Calculated properties

Within DFT (PBEsol), LaIrSn3 (I4mm) is found to have a lowest zone-centre optic mode frequency (negative when imaginary) of 61.76 cm⁻¹.
tetragonal AcCuOTe (P4/nmm) ((001) plane strained biaxially by +1%) was studied in DFT (r2SCAN), where its lowest zone-centre optic mode frequency (negative when imaginary) equals -25.16 cm⁻¹, its average ε$_{∞}$ equals 7.409 and its direction-averaged n(0) equals 2.722.
monoclinic YAgPb$_{2}$S$_{4}$ (P2/m) (lattice parameters set to YAgSn$_{2}$S$_{4}$ values) was studied in DFT (r2SCAN), where its lowest zone-centre optic mode frequency (negative when imaginary) equals 23.19 cm⁻¹, its average ε$_{∞}$ equals 9.579 and its direction-averaged n(0) equals 3.095.
cubic CoSn$_{2}$ (Fm$\bar{3}$m) (+1% biaxial strain in (001), no Poisson relaxation) was studied in DFT (PBEsol), where its lowest zone-centre optic mode frequency (negative when imaginary) equals 137.1 cm⁻¹.
Ti3MoRu2 (P4/mmm) (on the lattice of Zr3MoRu2) was studied in DFT (PBEsol), where its lowest zone-centre optic mode frequency (negative when imaginary) equals 80.82 cm⁻¹.
rhombohedral CaLa$_{2}$SiO$_{6}$ (R$\bar{3}$) was studied in MACE-MPA-0 (machine-learned potential), where its lowest zone-centre optic mode frequency (negative when imaginary) equals 89.85 cm⁻¹.
rhombohedral HgIn$_{4}$As$_{4}$Se (R3m) was studied in SevenNet-l3i5+D3(BJ) (machine-learned potential), where its lowest zone-centre optic mode frequency (negative when imaginary) equals 22.04 cm⁻¹.
rhombohedral V$_{5}$Mo$_{2}$ (R$\bar{3}$m) (lattice parameters set to Nb$_{5}$Mo$_{2}$ values) was studied in DFT (r2SCAN), where its lowest zone-centre optic mode frequency (negative when imaginary) equals 124.2 cm⁻¹.
When unstrained GeO2 (P42/mnm) is measured, the electronic permittivity is 4.1 (in the basal plane). When unstrained GeO2 (tetragonal, rutile, P42/mnm) is measured, the refractive index is 2.05. argutite (GeO$_{2}$) (strained +4.5% in shear between [001] and [110]) was studied in SOGGA11, where its lowest zone-centre optic mode frequency (negative when imaginary) equals 160.4 cm⁻¹, its average ε$_{∞}$ equals 4.128 and its direction-averaged n(0) equals 2.032.
rhombohedral MoS$_{2}$ (pressure: 2 GPa) was studied in PET-MAD-S 1.6+D3(BJ) (machine-learned potential), where its lowest zone-centre optic mode frequency (negative when imaginary) equals 266.9 cm⁻¹.
Within PET-OMat-S (machine-learned potential), orthorhombic HfTaW$_{2}$Si$_{2}$ (Fmm2) is found to have a lowest zone-centre optic mode frequency (negative when imaginary) of 93.32 cm⁻¹.
Within PET-OMat-S (machine-learned potential), rhombohedral Ta$_{2}$Mo$_{3}$ (R$\bar{3}$m) is found to have a lowest zone-centre optic mode frequency (negative when imaginary) of 147.8 cm⁻¹.
Within DFT (PBEsol), Zn8Se3Te5 (P3m1) is found to have a lowest zone-centre optic mode frequency (negative when imaginary) of 21.42 cm⁻¹, an isotropic average of the lattice thermal conductivity tensor at 300 K of 8.752 W m⁻¹ K⁻¹, a basal-plane (⊥ c) lattice thermal conductivity at T = 300 K of 9.472 W m⁻¹ K⁻¹, a κ$_{L}$ along the c axis at 300 K of 7.312 W m⁻¹ K⁻¹ and an isotopically pure lattice thermal conductivity κ$_{pure}$ at 300 K, averaged over x, y and z of 9.059 W m⁻¹ K⁻¹.
Within HSE06+D3(BJ), monoclinic ZrMo$_{2}$S$_{8}$ (C2/m) is found to have a lowest zone-centre optic mode frequency (negative when imaginary) of 39.56 cm⁻¹.
Within DFT (PBEsol), stannite Cu$_{2}$CdGeS$_{4}$ is found to have a lowest zone-centre optic mode frequency (negative when imaginary) of 58.93 cm⁻¹, an isotropic average of the lattice thermal conductivity tensor at 300 K of 6.131 W m⁻¹ K⁻¹, a basal-plane (⊥ c) lattice thermal conductivity at T = 300 K of 6.551 W m⁻¹ K⁻¹, a κ$_{L}$ along the c axis at 300 K of 5.293 W m⁻¹ K⁻¹ and an isotopically pure lattice thermal conductivity κ$_{pure}$ at 300 K, averaged over x, y and z of 6.260 W m⁻¹ K⁻¹.
tetragonal Ga$_{4}$NP$_{2}$As (I$\bar{4}$2m) (strained +1.8% in shear between [110] and [001]) was studied in DFT (r2SCAN), where its lowest zone-centre optic mode frequency (negative when imaginary) equals 108.3 cm⁻¹.